formula, space group, theory, remark, result, observed
La10ZnSi5, Fmm2, r²SCAN, -, energy above hull 9 meV/atom; cohesive energy 4.61 eV/atom; states at Fermi level 0.78 per eV per atom; unenhanced Sommerfeld coefficient 29.4 mJ/(mol K²); density 5.81 g/cm³, -
ordered ZnTe₀.₁₂₅Se₀.₈₇₅, F-43m, r²SCAN, -, vibrational entropy (50 K) 9.8 J/(mol K); vibrational entropy (100 K) 27.2 J/(mol K); vibrational entropy (200 K) 55.0 J/(mol K); vibrational entropy (298 K) 73.4 J/(mol K); vibrational entropy (600 K) 107.4 J/(mol K); vibrational entropy (1000 K) 132.8 J/(mol K), -
γ2-Mn₅Al₈, -, r²SCAN, -, vibrational entropy (50 K) 16 J/(mol K); vibrational entropy (100 K) 77 J/(mol K); vibrational entropy (200 K) 217 J/(mol K); vibrational entropy (298 K) 326 J/(mol K); vibrational entropy (600 K) 540 J/(mol K); vibrational entropy (1000 K) 702 J/(mol K), -
Ba6Te3Se2S, C2/m, r2SCAN+rVV10, -, isochoric heat capacity (50 K) 170 J/(mol K); isochoric heat capacity (100 K) 254 J/(mol K); isochoric heat capacity (200 K) 287 J/(mol K); isochoric heat capacity (298 K) 294 J/(mol K); isochoric heat capacity (600 K) 298 J/(mol K); isochoric heat capacity (1000 K) 299 J/(mol K), -
Sr4AlIrO8, P21/c, r²SCAN, -, energy above hull 5 meV/atom; cohesive energy 5.54 eV/atom; states at Fermi level 0.19 per eV per atom; unenhanced Sommerfeld coefficient 6.2 mJ/(mol K²); density 5.81 g/cm³; formation energy with spin-orbit coupling -2.648 eV/atom, -
"Se-Si-Te glass (31 at.% Si and 5 at.% Te, balance Se)", -, r2SCAN+rVV10, a learned potential made the glass, vibrational entropy at 300 K 4.27 k_B per atom; zero-point energy 38.5 meV/atom, -
Sc7In, Fm-3m, r²SCAN, -, lowest optical phonon at the zone centre (negative if imaginary) 83.18 cm⁻¹; mean linear thermal expansion coefficient at 300 K 10.02 10⁻⁶/K; mean Grüneisen parameter at 300 K 1.037; heat capacity at constant pressure at 300 K 200.00 J/(mol K); entropy at 298.15 K 290.96 J/(mol K), -
LiYbSe₂, P6₃/mmc, r²SCAN, -, energy above hull 82 meV/atom; cohesive energy 3.86 eV/atom; states at Fermi level 0.56 per eV per atom; unenhanced Sommerfeld coefficient 5.32 mJ/(mol K²); density 6.00 g/cm³; formation energy with spin-orbit coupling -1.717 eV/atom, -
Ir₂Co₃, I4/mmm, PBEsol+DMFT, -, electronic heat capacity coefficient γ 68.55 mJ/(mol K²), -
Cs₃NbSe₄, Pnma, r2SCAN+rVV10, -, vibrational entropy (50 K) 98.4 J/(mol K); vibrational entropy (100 K) 196.0 J/(mol K); vibrational entropy (200 K) 316.8 J/(mol K); vibrational entropy (298 K) 392.0 J/(mol K); vibrational entropy (600 K) 528.8 J/(mol K); vibrational entropy (1000 K) 629.6 J/(mol K), -
ScRh₂Si₂, Fmmm, PBEsol+DMFT, -, electronic heat capacity coefficient γ 5.335 mJ/(mol K²), -
NiPt, Pmc2₁, r²SCAN, -, energy above hull 39 meV/atom; cohesive energy 5.26 eV/atom; states at Fermi level 0.99 per eV per atom; unenhanced Sommerfeld coefficient 4.68 mJ/(mol K²); density 15.96 g/cm³; formation energy with spin-orbit coupling -0.084 eV/atom, "NiPt (P4/mmm): formation enthalpy = -19 kJ/mol (298 K, calorimetry); Pt0.5Ni0.5 (alloy, disordered fcc, Fm-3m): Sommerfeld coefficient = 12.81 mJ/(mol K²) (polycrystal, disordered, low-temperature specific heat)"